r²SCAN gives LaAcAl₂O₆ (space group Fm3̄m, No. 225) a calculated density of 7.65 g cm⁻³, an E_compound − E_competing phases of 7 meV per atom and a cohesive energy of 6.77 eV/atom.
Experimentally, SrIn2O4 (Pnma) has a band gap of 3.8 eV (orthorhombic, powder, UV-vis diffuse reflectance). HSE06 predicts that calcium ferrite-type SrIn₂O₄ has a calculated Eg (direct) of 3.57 eV and a calculated band gap with SOC of 3.52 eV.
r2SCAN+rVV10 gives Tl₃Bi₂InS₆ (space group C2/m, No. 12) a 5s-projected electron count per In site in the occupied bands of 0.9, an In 5s-band center vs. VBM (occupied states) of -6.18 eV, a 5p-projected electron count per In site in the occupied bands of 1.6, a 3p-projected electron count per S site in the occupied bands of 4.6 and a S 3p-band center vs. VBM (occupied states) of -2.43 eV.
PBEsol predicts that Sc₂AlN₃ (space group C2/m, No. 12) has an average Al-site bond length (6 nearest neighbors) of 2.124 angstrom.
HSE06 with spin–orbit coupling gives mobile electrons in Y(SeO₄)F (space group C2/m, No. 12) a maximum power factor divided by relaxation time at 300 K with a Seebeck coefficient magnitude of at least 100 μV/K of 4.7 ×10¹⁰ W/(m K² s).
r²SCAN predicts that SrMgAl (space group Pnma, No. 62) has a hyperbolic spectral bandwidth Δ(ħω) of 0.00 eV and a mean imaginary part of the interband dielectric function from 800 to 2500 nm of 30.
EAM (force field) predicts that Co2AgCu (space group R3m) (remark: without LO-TO splitting) has an ω_max(Γ) of 281 cm⁻¹.
r²SCAN gives a largely disordered Ba₃Pt electrode on a-Al₂O₃, with 2 interfacial O atoms per nm² (remark: a learned potential made the glass) a Φm,vac (separated metal slab) of 2.462 eV and an unrelaxed W_sep of 2.520 J/m².
r²SCAN gives Sc2Ga2Al3 (space group C2/m) a small-sphere absorption in water over the 400–700 nm range of 13 μm²/μm³ and a small-sphere absorption in water over the 700–1350 nm range of 5.1 μm²/μm³.
r2SCAN+rVV10 predicts that Cd₂SnGeAs₄ (space group I4̄, No. 82) (remark: without scattering by electrons) has an aa component of the lattice thermal conductivity tensor at 300 K (BTE with r2SCAN force constants) of 7.05 W/(m K), a lattice thermal conductivity along the b axis at 300 K (BTE, r2SCAN) of 7.05 W/(m K), a phonon thermal conductivity along the c axis at 300 K from r2SCAN Boltzmann transport calculations of 6.76 W/(m K), a Tr(κL)/3 of the isotopically pure material at 300 K (BTE, r2SCAN functional) of 7.03 W/(m K) and a largest eigenvalue of κ_lat (r2SCAN, phonon BTE, T = 300 K) of 7.05 W/(m K).
r2SCAN+U gives SrZnMnF₆ (space group P312, No. 149) (temperature: 300 K) a 50% quantile of the κL-weighted phonon frequency distribution for a 100 nm grain size of 56 cm⁻¹ and a 90% quantile of the κL-weighted phonon frequency distribution for a 100 nm grain size of 176 cm⁻¹.
r²SCAN gives Zr₈CN (space group Fm3̄m, No. 225) a wavenumber of the lowest-lying optical phonon at the Brillouin zone centre (negative if imaginary) of 72.12 cm⁻¹.